Calculated properties

With r²SCAN, we obtain for tetragonal LiFe2P2 in No. 139 a largest site-resolved magnetic moment of 0.86 Bohr magnetons, a magnetization of 0.31 T, a magnitude of the spin polarization at the Fermi level of 6 % and a ferromagnetic stabilization energy relative to the lowest competing magnetic order of 5 meV per magnetic atom.
Calculations on monoclinic LiMn2O4 (lithium manganese(III,IV) oxide) in No. 10 with r2SCAN+U yield a calculated smallest direct gap of 1.77 eV. As measured, LiMn2O4 (Fd-3m) has a band gap of 1.2 eV.
With r²SCAN, we obtain for AgCo2Ge in Fm-3m (on the lattice of LiCo2Ge) a N(E) within ~0.2 eV of EF of 0.868 states/eV per atom, a mean Fermi speed of 3.674 10⁵ m/s, a spin polarization around the Fermi energy of -44.85 % and a maximum local spin moment of 0.720 Bohr magnetons.
With DD-r2SCANH with spin-orbit coupling, we obtain for LaICl2 in P21/m a calculated band gap Eg of 4.70 eV.
Calculations on trigonal Sr3MgV2O9 in No. 164 (compare: mixture) with RPBE yield a volume V from the Hammer–Hansen–Nørskov functional (RPBE) of 12.36 Å³ per atom and an energy of formation E_f at the RPBE level of -2.541 eV atom⁻¹.
Calculations on a sheet of α-germanium(II) selenide in No. 62 (number of layers: 1) with LDA yield a cleaving energy of 0.43 J m-2.
Calculations on NaInTi2O6 in Pmc21 with HSE06 yield a formation energy of -2.58 eV atom⁻¹.
Calculations on orthorhombic CsRbKTe3 in No. 38 with r2SCAN+rVV10 yield a calculated density of 3.77 g/cm^3 and a cohesive energy Ec of 2.68 eV atom⁻¹.
Calculations on hexagonal AgBiSe2 (silver bismuth diselenide) in No. 186 with r2SCAN+rVV10 yield an incompressibility of 65 GPa.
Calculations on orthorhombic TaPt3 in No. 59 (element: Ta) with r2SCAN+rVV10 yield a principal EFG component Vzz at Ta of 10.60 10²¹ V/m², an EFG asymmetry parameter η at Ta of 0.16, a ¹⁸¹Ta quadrupole coupling constant of 812.79 MHz and a highest ¹⁸¹Ta NQR frequency of 173.73 MHz.
With r2SCAN+rVV10, we obtain for monoclinic Ba2VN3 in No. 9 a magnetic moment of 0.00 μ_B/atom.
Calculations on CsH2PO4 in P21 with r2SCAN+rVV10 yield a magnetic moment of 0.00 μ_B/atom.
Calculations on trigonal YAl2Ge2 in No. 164 with PBE yield a magnetic moment of 0.00 μ_B/atom.
Calculations on orthorhombic Na3CuFeO4 in No. 20 with r²SCAN yield a largest site-resolved magnetic moment of 3.53 Bohr magnetons, a magnetization of 0.41 T and a ferromagnetic stabilization energy relative to the lowest competing magnetic order of 42 meV per magnetic atom.
With r²SCAN, we obtain for cubic MgS (magnesium monosulfide) in No. 223 a magnetic moment of 0.00 μ_B/atom.
Calculations on tetragonal FeCoPt2 in No. 139 with r2SCAN+rVV10 yield a largest site-resolved magnetic moment of 3.36 Bohr magnetons, a magnetization of 1.29 T, a magnitude of the spin polarization at the Fermi level of 33 % and a ferromagnetic stabilization energy relative to the lowest competing magnetic order of 20 meV per magnetic atom.